Computed values

[r2SCAN with spin–orbit coupling] orthorhombic KCN (space group Pmmn), holes: Seebeck coefficient at 900 K (doping 1e+18 per cm³) = 831 μV/K, Seebeck coefficient at 900 K (doping 1e+19 per cm³) = 633 μV/K, Seebeck coefficient at 900 K (doping 1e+20 per cm³) = 435 μV/K, Seebeck coefficient at 900 K (doping 1e+21 per cm³) = 243 μV/K
[r2SCAN meta-GGA] Sr-Mg-Sn compound SrMg2Sn4 (space group C2/c): states at Fermi level with spin-orbit coupling = 0.39 per eV per atom
[r2SCAN+U] SrGe2VO7 (space group C2): nearest neighbours (Ge–O) = 1.72 Å, nearest neighbours (V–O) = 1.83 Å, nearest neighbours (Sr–O) = 2.39 Å
[r2SCAN+rVV10, against HSE06's band edges] BeGeSb2 (space group I-42d), interstitial Br: defect's donor level, below the conduction-band bottom = 0.03 eV, defect's deepest level, from the nearer band edge = 0.03 eV
[r2SCAN with HSE06 band edges] boron subarsenide (B6As), substitutional Se impurity at the As site, in the growth that favours it most (remark: further charges may be stable): formation energy with Fermi level at valence band top (charge +1) = -1.47 eV, formation energy with Fermi level at valence band top (charge 0) = 0.84 eV, formation energy with Fermi level at valence band top (charge -1) = 4.48 eV
[r2SCAN+rVV10] alpha-Hg3S2Cl2 (space group I213), (100) face: surface energy = 0.4 J/m2
[r2SCAN with HSE06 band edges] La(CN2)Cl (space group P21/m), Zr on La's site, in equilibrium with the phases into which the crystal would decompose: formation energy with Fermi level in mid gap = 2.77 eV
[r2SCAN meta-GGA] bismuth ruthenium telluride (BiRuTe) (space group P21/c), at 600 K: lattice thermal conductivity within one 100 nm grain (a) = 3.1 W/(m K), lattice thermal conductivity within one 100 nm grain (b) = 3.3 W/(m K), lattice thermal conductivity within one 100 nm grain (c) = 3.2 W/(m K)
[HSE06 hybrid DFT] Se (space group Cc): calculated band gap = 1.4 eV; vs experiment: Se (P3121): band gap = 1.85 eV
[r2SCAN meta-GGA] Sm3OsO7 (space group Cmcm): mean electron effective mass = 1.50 m_e
[PET-OMat-S (machine-learned potential)] Ga3AlBAs5 (space group Imm2), substitutional Sn impurity at the Al site, 1 in 5: substitution energy = 1.2 eV
[r2SCAN meta-GGA] cobalt copper selenide (Co4CuSe8) (space group F-43m), +1.2% uniaxial strain along [001]: volume = 19 Å³/atom